isoferroplatinum (Pt3Fe), +3% uniaxial strain along [110]
functional: r2SCAN
remark: not the ground state
atomic volume: 15 Å3/atom
lab value: unstrained Pt3Fe (Pm-3m): volume = 14.42 Å³/atom (diffraction)

ScBN2 in P-6m2
functional: r2SCAN+rVV10
atomic volume: 10 Å3/atom

LiNbOsPb in F-43m
functional: MACE-MPA-0+D3(BJ) (machine-learned potential)
atomic volume: 16 Å3/atom

AlNb3ZrN5 in Imm2
functional: PBEsol
atomic volume: 10 Å3/atom